Computed values

B2 HfRu by vdW-DF2 => lattice constant a 3.311 Å [observed: a = 3.233 Å (diffraction)]
VMnGa2 in P4/mmm by r2SCAN meta-GGA => mean Bader basin volume (V) 11.6 Å³, mean Bader basin volume (Mn) 12.9 Å³, mean Bader basin volume (Ga) 16.0 Å³
rhombohedral Ag₂SnSb in R3̄m by DFT (PBEsol) => lowest optical phonon at the zone centre (negative if imaginary) 54.46 cm⁻¹
PdSe₂/HfSe₂ van der Waals heterostructure by r2SCAN+rVV10 with HSE06 band edges (remark: this method failed a lab check: barrier for holes) => hole barrier from the lower sheet into the upper 0.109 eV
Ruddlesden-Popper Sr₂HfO₄, interstitial O (Oᵢ) by r2SCAN with HSE06 band edges (remark: further charges may be stable; The perfect crystal gains by a distortion that a defect or a carrier set off in another calculation, so it is probably unstable at 0 K, and these numbers are for the undistorted form) => transition level above valence band (0/-2) 2.33 eV, transition level below conduction band (0/-2) 2.94 eV
orthorhombic Ir₃Si₄ in Pnma by r2SCAN meta-GGA => rms displacement along one axis at 298 K (Ir) 0.057 Å, rms displacement along one axis at 298 K (Si) 0.064 Å
monoclinic SrNb₂V₂O₁₁ in Cm, electron transport by r2SCAN with spin–orbit coupling => highest power factor over relaxation time (300 K) 9.3 ×10¹⁰ W/(m K² s), highest power factor over relaxation time (600 K) 28 ×10¹⁰ W/(m K² s), highest power factor over relaxation time (900 K) 40 ×10¹⁰ W/(m K² s)
amorphous Co62P25B13 by r2SCAN meta-GGA (remark: a learned potential made the glass) => harmonic heat capacity (500 K) 0.512 J/(g K), harmonic heat capacity (600 K) 0.522 J/(g K)
MgTiN2 in Pnma by r2SCAN meta-GGA => strongest Raman line 657 cm-1, strongest Raman line percent of area 43, strongest Raman line efficiency 2900 ×10⁻⁹ per cm per sr, total Raman efficiency 6700 ×10⁻⁹ per cm per sr, mean electronic permittivity 7.53
orthorhombic MnRhAsO in Pmmn, udud magnetic order by DFT-LDA => magnetic moment 0.0 μB/atom
orthorhombic La₄NS₃ in Cmmm by r2SCAN meta-GGA => mean Bader basin volume (La) 22.2 Å³, mean Bader basin volume (N) 18.5 Å³, mean Bader basin volume (S) 27.8 Å³
cubic ordered Sr₀.₅Ca₀.₅In₀.₅Ga₀.₅ in F4̄3m by r2SCAN meta-GGA => mean Bader charge (Sr) 1.25 e, mean Bader charge (Ca) 1.32 e, mean Bader charge (In) -1.33 e, mean Bader charge (Ga) -1.25 e